{"compound": "Na3VO3Se", "space_group": "R3c", "method": "HSE06", "calculated E_gap [eV]": 4.08}
{"compound": "B1 PbTe", "system": "+1.5% (001) biaxial strain", "method": "TASK", "calculated E_gap [eV]": 1.63, "lab value": "unstrained PbTe (Fm-3m): band gap = 0.32 eV (direct)"}
{"compound": "zinc-blende ZnTe", "system": "[111] axis strained uniaxially by +3%", "method": "vdW-DF-C09", "calculated E_gap [eV]": 1.03, "lab value": "unstrained ZnTe (cubic, F-43m): band gap = 2.2 eV (298 K)"}
{"compound": "Al2BP3", "space_group": "P3m1", "method": "HSE06", "calculated E_gap [eV]": 1.66}
{"compound": "WPo3O9", "space_group": "R-3", "method": "r2SCAN+rVV10", "calculated E_gap [eV]": 3.27}
{"compound": "PbSb2O6-type SrSb2O6", "space_group": "P-31m", "method": "DD-r2SCANH with spin-orbit coupling", "calculated E_gap [eV]": 6.52, "lab value": "band gap = 5.0 eV (powder, optical)"}
{"compound": "Li2ZnBr4 (lithium zinc bromide)", "space_group": "Pmn2_1", "method": "TASK", "calculated E_gap [eV]": 6.08}
{"compound": "Zr2Hf2H7O", "space_group": "Cmm2", "system": "superlattice, 1/1 stacking", "method": "AM05", "calculated E_gap [eV]": 0.00}